Calculated properties

| crystal | symmetry | case | theory | remark | coefficient of linear expansion at 300 K averaged over the three principal axes [×10⁻⁶ K⁻¹] | overall Grueneisen parameter (T = 300 K) | isobaric heat capacity at 300 K [J/(mol K)] | entropy at 298.15 K [J/(mol K)] | experimental value |
|---|---|---|---|---|---|---|---|---|---|
| rock-salt HfC | Fm-3m | - | PET-OMAD-S (machine-learned potential) | - | 6.678 | 1.751 | 38.76 | 41.58 | linear thermal expansion coefficient = 6.3 10⁻⁶/K (rock salt), heat capacity = 34.4 J/(mol K) (298.15 K), standard entropy = 40.1 J/(mol K) (298 K) |
| BaCaW2O8 | I-4 | - | r2SCAN | - | 13.60 | 1.358 | 233.4 | 287.2 | - |
| ordered Al0.75In0.25N | P-43m | - | r2SCAN | - | 3.262 | 0.807 | 32.42 | 25.48 | - |
| CsCl-type TlY | Pm-3m | - | PBEsol | - | 16.68 | 1.931 | 51.38 | 99.12 | - |
| ZrSnO4 | I41md | - | r2SCAN | - | 2.828 | 0.698 | 114.00 | 109.50 | - |
| CsCl-type cesium iodide (CsI) | - | P = 0.5 GPa | r2SCAN | - | 38.45 | 1.958 | 52.96 | 119.74 | CsI (Pm-3m) at ambient pressure: linear thermal expansion coefficient = 48.6 10⁻⁶/K (300 K), Grüneisen parameter = 2.01, heat capacity = 51.9 J/(mol K) (298 K), standard entropy = 127 J/(mol K) (298 K) |
| BeRuTi2 | P4/mmm | - | PBEsol | - | 7.564 | 1.501 | 88.36 | 93.68 | - |
| rock-salt CaSe | Fm-3m | - | LDA | - | 13.61 | 1.450 | 48.20 | 67.74 | heat capacity = 48.1 J/(mol K) (B1, 298.15 K), standard entropy = 67 J/(mol K) (B1, 298.15 K) |
| defect chalcopyrite ZnGa2Te4 | I-4 | - | PBEsol | - | 8.799 | 0.679 | 169.19 | 294.98 | ZnGa2Te4 (phase not stated): heat capacity = 174.8 J/(mol K) (300 K, smoothed values) |
| B2 ScZn | - | - | PBEsol | - | 12.08 | 1.349 | 49.38 | 71.12 | - |
| Ti3GeO8 | C222 | - | r2SCAN | - | 3.789 | 0.832 | 216.8 | 186.4 | - |
| A15 Mo3Al | - | - | r2SCAN | - | 5.822 | 1.675 | 91.28 | 100.68 | linear thermal expansion coefficient = 8 10⁻⁶/K (approximate) |
| sulvanite-type copper vanadium telluride (Cu3VTe4) | - | - | PBEsol | - | 10.72 | 0.700 | 190.72 | 303.36 | - |
| Ru3Pt | Pm-3m | - | r2SCAN | - | 7.804 | 2.614 | 99.24 | 131.12 | - |
| CaH2 | Fm-3m | - | PET-OMAD-S (machine-learned potential) | - | 16.55 | 1.366 | 38.88 | 35.85 | CaH2 (Pnma): heat capacity = 41 J/(mol K) (single crystal, 298 K), standard entropy = 41.4 J/(mol K) (single crystal, 298 K) |
| Hf2TiSiO8 | I-4m2 | - | PET-OMAD-S (machine-learned potential) | - | 3.373 | 0.829 | 215.0 | 212.8 | - |
| rock-salt zirconium monocarbide (ZrC) | Fm-3m | - | PET-OMAD-S (machine-learned potential) | - | 4.380 | 1.215 | 38.22 | 34.44 | linear thermal expansion coefficient = 6.7 10⁻⁶/K (face-centred cubic, 293 to 873 K), heat capacity = 38 J/(mol K), standard entropy = 33.3 J/(mol K) (cubic, 298 K) |
| MgTe | F-43m | - | r2SCAN | - | 5.600 | 0.550 | 47.02 | 75.48 | MgTe (phase not stated): standard entropy = 74.5 J/(mol K) (298 K) |
| FeSi | Pm-3m | - | r2SCAN | - | 8.413 | 2.009 | 42.14 | 36.80 | FeSi (P213): linear thermal expansion coefficient = 15.7 10⁻⁶/K (polycrystal, 273 K, dilatometry), heat capacity = 47.8 J/(mol K) (298.16 K), standard entropy = 11 cal/(mol K) (298 K) |
| B3 titanium mononitride (TiN) | - | - | LDA | - | 2.930 | 0.756 | 36.88 | 32.24 | TiN (Fm-3m): linear thermal expansion coefficient = 9.4 10⁻⁶/K (mean coefficient), standard entropy = 30.13 J/(mol K); TiN (rock-salt, Fm-3m): heat capacity = 37.07 J/(mol K) (298 K) |
| Mo3As2P | R32 | - | PET-OMAD-S (machine-learned potential) | - | 7.183 | 1.654 | 135.72 | 154.02 | - |
| B2AsP | Cm | - | PBEsol | - | 3.170 | 0.699 | 64.00 | 52.04 | - |
| LaYV2O8 | I-4m2 | - | PBEsol | - | 3.615 | 0.596 | 226.3 | 245.5 | - |
| barium disilicide (BaSi2) | P4332 | - | r2SCAN | - | 11.38 | 1.314 | 69.57 | 96.09 | BaSi2 (Pnma): linear thermal expansion coefficient = 8.4 10⁻⁶/K (300 to 1373 K) |
| rhodium trifluoride (RhF3) | R-3c | - | PBEsol | - | 11.86 | 0.792 | 79.88 | 80.24 | - |
| GaBN2 | P-4m2 | - | r2SCAN | - | 3.705 | 1.082 | 56.16 | 39.312 | - |
| antiperovskite Ti3InC | Pm-3m | - | PET-OMAD-S (machine-learned potential) | - | 7.552 | 1.413 | 105.95 | 121.70 | - |
| Rb2SiH6 | Fm-3m | - | PBEsol | doubtful | 39.24 | 1.622 | 112.86 | 146.43 | - |
| powellite (calcium molybdate) (CaMoO4) | - | - | PBEsol | - | 12.49 | 1.246 | 115.14 | 123.12 | linear thermal expansion coefficient = 15.9 10⁻⁶/K (scheelite, polycrystal, 298 to 1123 K, dilatometry), Grüneisen parameter = 0.884 (293 K, Hill average from single-crystal elastic constants), heat capacity = 114.2 J/(mol K) (296.43 K), standard entropy = 29.3 cal/(mol K) (298 K) |
| Ba2CaSiO | C2/m | - | r2SCAN | - | 14.46 | 1.316 | 120.30 | 189.90 | - |
| WC-type vanadium mononitride (VN) | - | - | PBEsol | - | 4.436 | 1.481 | 32.78 | 20.40 | VN (Fm-3m): linear thermal expansion coefficient = 8.1 10⁻⁶/K (293 to 1373 K, porosity 4.5%), heat capacity = 9.08 cal/(mol K) (298.15 K, low-temperature calorimetry), standard entropy = 37.3 J/(mol K) (298 K) |
| LiAgGa2Te4 | I-4 | - | PET-OMAD-S (machine-learned potential) | - | 11.23 | 0.914 | 191.04 | 330.24 | - |